First-principles data

Mg2Sr2Li5O2F9 (space group P4mm)
functional: PBEsol, harmonic
PBEsol first phonon gap edge ratio (upper/lower, 1 if gapless): 1
phonon zero-point energy (ZPE) with the PBEsol functional: 55.0 meV/atom
S_vib (298 K, PBEsol): 418 J/(mol K)
harmonic volumetric specific heat at 298 K calculated with PBEsol: 3.19 MJ/(m³·K)

Ga2ZnMn (space group P4/mmm)
functional: r²SCAN
energy above hull (E_hull): 18 meV/atom
cohesive energy E_c: 2.72 eV atom⁻¹
total DOS at the Fermi energy: 0.22 per eV per atom
unrenormalized Sommerfeld coefficient γ_0: 2.04 mJ/(mol K²)
density ρ: 7.33 g/cm³

Al4Ir4Sr3 (space group I-43m)
functional: r²SCAN
energy above hull (E_hull): 79 meV/atom
cohesive energy E_c: 5.06 eV atom⁻¹
total DOS at the Fermi energy: 0.48 per eV per atom
unrenormalized Sommerfeld coefficient γ_0: 12.3 mJ/(mol K²)
density ρ: 8.12 g/cm³
E_form (SOC): -0.664 eV atom⁻¹

BiIn2 (space group Cmcm)
functional: r2SCAN+rVV10
energy above hull (E_hull): 23 meV/atom
cohesive energy E_c: 2.62 eV atom⁻¹
total DOS at the Fermi energy: 0.44 per eV per atom
unrenormalized Sommerfeld coefficient γ_0: 3.09 mJ/(mol K²)
density ρ: 8.53 g/cm³
E_form (SOC): -0.010 eV atom⁻¹
experiment: BiIn2 (P63/mmc): Sommerfeld coefficient 10.62 mJ/(mol K²) (at a low temperature, by relaxation calorimetry, on a polycrystal)

Mo3SnSe6Te2 (space group P3m1), at p = 4.5 GPa
functional: PBEsol+DMFT
Sommerfeld coefficient: 20.12 mJ/(mol K²)

Os2LaB2 (space group Fddd)
functional: r²SCAN
energy above hull (E_hull): 0.0 meV/atom
cohesive energy E_c: 7.03 eV atom⁻¹
total DOS at the Fermi energy: 0.31 per eV per atom
unrenormalized Sommerfeld coefficient γ_0: 3.70 mJ/(mol K²)
density ρ: 11.68 g/cm³
E_form (SOC): -0.507 eV atom⁻¹

SnCo2LaSi (space group I4mm)
functional: PBEsol+DMFT
Sommerfeld coefficient: 10.435 mJ/(mol K²)

InZr4AsN2 (space group P-6m2)
functional: r²SCAN
energy above hull (E_hull): 68 meV/atom
cohesive energy E_c: 6.07 eV atom⁻¹
total DOS at the Fermi energy: 0.37 per eV per atom
unrenormalized Sommerfeld coefficient γ_0: 6.88 mJ/(mol K²)
density ρ: 7.23 g/cm³